- AlIn3S8 [Cm]: optPBE-vdW (remark: doubtful: it includes the strain energy of another functional's geometry) formation energy -0.61 eV/atom
- a-Si0.4N0.4O0.2, B substitutional on Si, site average: HSE06 (remark: this method failed its lab check in oxides; a learned potential made the glass; the carrier often lies away from the defect) transition level above valence band (0/-1) 1.19 eV, transition level below conduction band (0/-1) 3.49 eV
- Pd-Au-Cu compound Pd2AuCu3 [P4/mmm]: HISS calculated band gap 0.00 eV
- Y-Zr-Ni compound Y2ZrNi9 [R-3m]: r2SCAN site moments (Y) -0.04 μB, site moments (Zr) -0.10 μB
- α-beryllium hydride: optB88-vdW volume 7.9 Å³/atom; vs experiment: volume = 8.09 Å³/atom (diffraction)
- zirconium niobium carbide (ZrNb3C4) [R-3m]: r2SCAN wavelength (dip in reflectance) 490 nm, reflectance (dip in reflectance) 31 %
- Zn3Mn9O16 [P-4m2]: r²SCAN+U elastic constant (C11) 297 GPa, elastic constant (C12) 89.8 GPa, elastic constant (C13) 111 GPa, elastic constant (C33) 185 GPa, elastic constant (C44) 63.1 GPa, elastic constant (C66) 35.1 GPa
- Fe-Co-Pd-Ni compound Fe4CoPd2Ni [P4/mmm]: r2SCAN density of states within about 0.4 eV of the Fermi level 0.712 states/eV per atom, spin polarisation near the Fermi level -65.14 %, largest spin moment on one atom 3.135 μB
- Sc8CN3S4 [R-3m]: r2SCAN electrons per atom (filled shells, S 3p) 4.8, band centre from the Fermi level (filled shells, S 3p) -4.98 eV
- C16H10ZnN4O2 [P-1], +2.4% [100] uniaxial strain: RS-DDH calculated band gap 4.55 eV
- bismuth disulfide [C2/m], Se substitutional on S, Wyckoff 4i, x = 0.46, y = 0, z = 0.05, growth conditions giving the defect its lowest formation energy: r²SCAN+rVV10 with HSE06 band edges (remark: further charges may be stable) formation energy with Fermi level in mid gap 0.01 eV
- Bi2MgTiO6 [R3]: r2SCAN field gradient Vzz (Mg) 0.74 ×10²¹ V/m², field gradient's asymmetry (Mg) 0.00, quadrupole coupling size (Mg) 3.58 MHz, highest NQR line (Mg) 1.08 MHz, field gradient Vzz (Ti) 2.61 ×10²¹ V/m², field gradient's asymmetry (Ti) 0.00